Simulation summary

MoS2 (P-6m2) | r2SCAN+rVV10 and r2SCAN | strongest Raman line 385 cm-1 | strongest Raman line percent of area 69 | strongest Raman line efficiency 1700 ×10⁻⁹ per cm per sr | total Raman efficiency 2400 ×10⁻⁹ per cm per sr | mean electronic permittivity 10.25 [experiment: MoS2 (P63/mmc): electronic permittivity = 15.2 (single crystal, in the basal plane, oscillator fit to polarized infrared reflectance)]
SrGe3S4 (Pm) | r2SCAN meta-GGA | strongest Raman line 60 cm-1 | strongest Raman line percent of area 30 | strongest Raman line efficiency 17000 ×10⁻⁹ per cm per sr | total Raman efficiency 55000 ×10⁻⁹ per cm per sr | mean electronic permittivity 9.72
ordered CdTe0.5Se0.5 (P-4m2) | r2SCAN+rVV10 and r2SCAN | strongest Raman line 134 cm-1 | strongest Raman line percent of area 80 | strongest Raman line efficiency 600 ×10⁻⁹ per cm per sr | total Raman efficiency 750 ×10⁻⁹ per cm per sr | mean electronic permittivity 7.11
Bi4Ni4Zr3 (I-42m) | r2SCAN meta-GGA | strongest Raman line 222 cm-1 | strongest Raman line percent of area 25 | strongest Raman line efficiency 2700 ×10⁻⁹ per cm per sr | total Raman efficiency 11000 ×10⁻⁹ per cm per sr | mean electronic permittivity 20.35
ReCl3 (R-3m) | r2SCAN+rVV10 and r2SCAN | strongest Raman line 278 cm-1 | strongest Raman line percent of area 19 | strongest Raman line efficiency 540 ×10⁻⁹ per cm per sr | total Raman efficiency 2900 ×10⁻⁹ per cm per sr | mean electronic permittivity 4.25
BeCdO2 (I-42d) | r2SCAN meta-GGA | strongest Raman line 503 cm-1 | strongest Raman line percent of area 72 | strongest Raman line efficiency 410 ×10⁻⁹ per cm per sr | total Raman efficiency 570 ×10⁻⁹ per cm per sr | mean electronic permittivity 4.25
perovskite BaZrS3 (Pnma) | r2SCAN+rVV10 and r2SCAN | strongest Raman line 217 cm-1 | strongest Raman line percent of area 20 | strongest Raman line efficiency 580 ×10⁻⁹ per cm per sr | total Raman efficiency 2900 ×10⁻⁹ per cm per sr | mean electronic permittivity 8.26
NaZnMoO5H (Pnma) | r2SCAN meta-GGA | strongest Raman line 917 cm-1 | strongest Raman line percent of area 35 | strongest Raman line efficiency 340 ×10⁻⁹ per cm per sr | total Raman efficiency 970 ×10⁻⁹ per cm per sr | mean electronic permittivity 3.23
RbPbIO6 (P6322) | r2SCAN meta-GGA | strongest Raman line 563 cm-1 | strongest Raman line percent of area 63 | strongest Raman line efficiency 490 ×10⁻⁹ per cm per sr | total Raman efficiency 780 ×10⁻⁹ per cm per sr | mean electronic permittivity 3.20
BeGeP2 (I-42d) | r2SCAN meta-GGA | strongest Raman line 334 cm-1 | strongest Raman line percent of area 35 | strongest Raman line efficiency 3900 ×10⁻⁹ per cm per sr | total Raman efficiency 11000 ×10⁻⁹ per cm per sr | mean electronic permittivity 9.57
TiSn7O16 (Immm) | r2SCAN meta-GGA | strongest Raman line 612 cm-1 | strongest Raman line percent of area 30 | strongest Raman line efficiency 67 ×10⁻⁹ per cm per sr | total Raman efficiency 230 ×10⁻⁹ per cm per sr | mean electronic permittivity 4.37
BiAl(BO3)2 (C2) | r2SCAN meta-GGA | strongest Raman line 261 cm-1 | strongest Raman line percent of area 21 | strongest Raman line efficiency 92 ×10⁻⁹ per cm per sr | total Raman efficiency 440 ×10⁻⁹ per cm per sr | mean electronic permittivity 2.97
BaSr5Te6 (C2/m) | r2SCAN+rVV10 and r2SCAN | strongest Raman line 71 cm-1 | strongest Raman line percent of area 21 | strongest Raman line efficiency 5.0 ×10⁻⁹ per cm per sr | total Raman efficiency 24 ×10⁻⁹ per cm per sr | mean electronic permittivity 5.38
ilmenite-type TlSbO3 | r2SCAN+rVV10 and r2SCAN | strongest Raman line 61 cm-1 | strongest Raman line percent of area 42 | strongest Raman line efficiency 760 ×10⁻⁹ per cm per sr | total Raman efficiency 1800 ×10⁻⁹ per cm per sr | mean electronic permittivity 4.24
Ta6Ba3Si4O26 (P-62m) | r2SCAN meta-GGA | strongest Raman line 81 cm-1 | strongest Raman line percent of area 9 | strongest Raman line efficiency 33 ×10⁻⁹ per cm per sr | total Raman efficiency 360 ×10⁻⁹ per cm per sr | mean electronic permittivity 3.83
Mg2Ge3O8 (C2/m) | r2SCAN meta-GGA | strongest Raman line 699 cm-1 | strongest Raman line percent of area 47 | strongest Raman line efficiency 69 ×10⁻⁹ per cm per sr | total Raman efficiency 150 ×10⁻⁹ per cm per sr | mean electronic permittivity 3.28
YScCF2 (P3m1) | r2SCAN meta-GGA | strongest Raman line 283 cm-1 | strongest Raman line percent of area 54 | strongest Raman line efficiency 1200 ×10⁻⁹ per cm per sr | total Raman efficiency 2300 ×10⁻⁹ per cm per sr | mean electronic permittivity 6.43
AgCaSb (P6_3mc) | r2SCAN+rVV10 and r2SCAN | strongest Raman line 148 cm-1 | strongest Raman line percent of area 45 | strongest Raman line efficiency 8700 ×10⁻⁹ per cm per sr | total Raman efficiency 19000 ×10⁻⁹ per cm per sr | mean electronic permittivity 13.72
antifluorite Ir2P | r2SCAN meta-GGA | strongest Raman line 189 cm-1
HfGeO4 (I4_1/a) | r2SCAN meta-GGA | strongest Raman line 800 cm-1 | strongest Raman line percent of area 29 | strongest Raman line efficiency 120 ×10⁻⁹ per cm per sr | total Raman efficiency 400 ×10⁻⁹ per cm per sr | mean electronic permittivity 4.34
Ga3Pb3SbSi2O14 (P321) | r2SCAN meta-GGA | strongest Raman line 577 cm-1 | strongest Raman line percent of area 11 | strongest Raman line efficiency 36 ×10⁻⁹ per cm per sr | total Raman efficiency 320 ×10⁻⁹ per cm per sr | mean electronic permittivity 3.93
Al2CuAgO4 (P-6m2) | r2SCAN meta-GGA | strongest Raman line 738 cm-1 | strongest Raman line percent of area 50 | strongest Raman line efficiency 460 ×10⁻⁹ per cm per sr | total Raman efficiency 920 ×10⁻⁹ per cm per sr | mean electronic permittivity 5.30
CaLaAl3O7 (P21) | r2SCAN meta-GGA | strongest Raman line 596 cm-1 | strongest Raman line percent of area 10 | strongest Raman line efficiency 12 ×10⁻⁹ per cm per sr | total Raman efficiency 120 ×10⁻⁹ per cm per sr | mean electronic permittivity 3.13
Ag2Nb4O11 (Cc) | r2SCAN meta-GGA | strongest Raman line 605 cm-1 | strongest Raman line percent of area 11 | strongest Raman line efficiency 830 ×10⁻⁹ per cm per sr | total Raman efficiency 7900 ×10⁻⁹ per cm per sr | mean electronic permittivity 6.09